Computed values

Calculations on Mg<sub>2</sub>CdGeSe<sub>4</sub> (space group No. 8) with rev-vdW-DF2 yield a D(E) averaged from about 0.2 eV below to about 0.2 eV above E<sub>F</sub> of 0.042 states/eV per atom.
With AM05, we obtain for In<sub>2</sub>SiO (space group No. 166) (remark: doubtful) a D(E) averaged from about 0.2 eV below to about 0.2 eV above E<sub>F</sub> of 0.290 states/eV per atom.
With r2SCAN+rVV10, we obtain for Hf<sub>3</sub>S (space group No. 167) a D(E) averaged from about 0.2 eV below to about 0.2 eV above E<sub>F</sub> of 0.618 states/eV per atom.
Calculations on LiHf<sub>2</sub>Cl<sub>6</sub> (space group No. 162) (P = 1 GPa) with DFT-HSE06 yield a D(E) averaged from about 0.2 eV below to about 0.2 eV above E<sub>F</sub> of 0.553 states/eV per atom.
With DFT-r2SCAN, we obtain for Ba<sub>2</sub>CoNiSb<sub>2</sub> (space group No. 187) a D(E) averaged from about 0.2 eV below to about 0.2 eV above E<sub>F</sub> of 0.968 states/eV per atom, a spin polarization near E<sub>F</sub> of -67.34 % and a largest local magnetic moment (spin contribution) of 2.020 μB.
In experiments on ZrFe2 (Fd-3m), the ordered moment is 2.11 μB (for Fe, leaving out a diffuse negative magnetisation, at 4.2 K, by polarised neutron diffraction, on a single crystal). Calculations on C15 ZrFe2 (space group Fd-3m) (-1% biaxial strain in the (001) plane) with DFT-r2SCAN yield a D(E) averaged from about 0.2 eV below to about 0.2 eV above E<sub>F</sub> of 0.534 states/eV per atom, a spin polarization near E<sub>F</sub> of -1.25 % and a largest local magnetic moment (spin contribution) of 2.222 μB.
With TM, we obtain for Sr4PdAu3 (space group Pmm2) (+1.5% uniaxial strain along [001], other dimensions held) (remark: doubtful) a D(E) averaged from about 0.2 eV below to about 0.2 eV above E<sub>F</sub> of 0.502 states/eV per atom.
Calculations on Ta<sub>4</sub>RhSi (space group No. 97) with DFT (LDA) yield a D(E) averaged from about 0.2 eV below to about 0.2 eV above E<sub>F</sub> of 0.804 states/eV per atom.
Calculations on NaDyS2 (space group R-3m) (+2% biaxial strain in the (11-20) plane, other dimensions held) with DFT-PBEsol yield a D(E) averaged from about 0.2 eV below to about 0.2 eV above E<sub>F</sub> of 1.477 states/eV per atom, an average Fermi velocity of 0.452 10⁵ m/s, a spin polarization near E<sub>F</sub> of -100 %, a largest local magnetic moment (spin contribution) of 4.819 μB, a strain-induced change in total energy of 5.845 meV/atom and a direction-averaged in-plane stress σ<sub>ip</sub> (positive for tension) of 2.012 GPa.
With MS1, we obtain for vanadium tetraphosphide (space group No. 15) ((100) biaxial strain, ε<sub>∥</sub> = -2.4%, ε<sub>⊥</sub> = 0) a D(E) averaged from about 0.2 eV below to about 0.2 eV above E<sub>F</sub> of 0.425 states/eV per atom.
With TPSS, we obtain for YbPt<sub>2</sub> (space group No. 227) a D(E) averaged from about 0.2 eV below to about 0.2 eV above E<sub>F</sub> of 0.756 states/eV per atom.
Calculations on AgIn<sub>2</sub> (space group No. 225) (at the lattice parameters of CuIn<sub>2</sub>) with DFT-PBEsol yield a D(E) averaged from about 0.2 eV below to about 0.2 eV above E<sub>F</sub> of 0.312 states/eV per atom and an average Fermi velocity of 13.19 10⁵ m/s.
With DFT-r2SCAN, we obtain for the (100) surface of YRuSi (space group P4/nmm) (18.7 Å film) a D(E) averaged from about 0.2 eV below to about 0.2 eV above E<sub>F</sub> of 0.698 states/eV per atom.
Calculations on La<sub>2</sub>Ru<sub>2</sub>Zn (space group No. 71) with vdW-DF-cx yield a D(E) averaged from about 0.2 eV below to about 0.2 eV above E<sub>F</sub> of 0.633 states/eV per atom.
With MS2, we obtain for Co2Ge2Si (space group P-3m1) a D(E) averaged from about 0.2 eV below to about 0.2 eV above E<sub>F</sub> of 0.456 states/eV per atom.
Calculations on Pd6CoAl2 (space group Fmmm) with DFT-r2SCAN (remark: doubtful: the cells may be in different spin or electronic states, so their differences needn't come from the stated change) yield a D(E) averaged from about 0.2 eV below to about 0.2 eV above E<sub>F</sub> of 0.703 states/eV per atom, a spin polarization near E<sub>F</sub> of -58.74 % and a largest local magnetic moment (spin contribution) of 2.105 μB.
With WC, we obtain for SrPbCu<sub>2</sub>As<sub>2</sub> (space group No. 164) a D(E) averaged from about 0.2 eV below to about 0.2 eV above E<sub>F</sub> of 0.229 states/eV per atom.
Calculations on HgSnSeTe (space group No. 38) (at the lattice parameters of PbSnSeTe) with SCAN yield a D(E) averaged from about 0.2 eV below to about 0.2 eV above E<sub>F</sub> of 0.502 states/eV per atom and an average Fermi velocity of 5.168 10⁵ m/s.
With r2SCAN+SOC, we obtain for WSi (space group P4/nmm) (-1% uniaxial strain along [100]) a D(E) averaged from about 0.2 eV below to about 0.2 eV above E<sub>F</sub> of 0.212 states/eV per atom, an average Fermi velocity of 4.790 10⁵ m/s, a strain-induced change in total energy of 1.314 meV/atom and an axial stress under uniaxial loading (tensile positive) of -3.153 GPa.
With N12, we obtain for Heusler VNi<sub>2</sub>Ga a D(E) averaged from about 0.2 eV below to about 0.2 eV above E<sub>F</sub> of 0.865 states/eV per atom and an average Fermi velocity of 2.261 10⁵ m/s.
Calculations on Pt<sub>4</sub>Ag (space group No. 166) with DFT-PBEsol yield a D(E) averaged from about 0.2 eV below to about 0.2 eV above E<sub>F</sub> of 1.341 states/eV per atom.
Calculations on SnSi<sub>2</sub>C<sub>2</sub> (space group No. 160) with LDA (VWN) yield a D(E) averaged from about 0.2 eV below to about 0.2 eV above E<sub>F</sub> of 0.135 states/eV per atom.
Calculations on NbIrSi (space group Imma) (on the lattice of NbNiSi) with optB88-vdW yield a D(E) averaged from about 0.2 eV below to about 0.2 eV above E<sub>F</sub> of 0.583 states/eV per atom.
With WC, we obtain for YHf<sub>2</sub>Rh<sub>3</sub> (space group No. 123) a D(E) averaged from about 0.2 eV below to about 0.2 eV above E<sub>F</sub> of 0.812 states/eV per atom.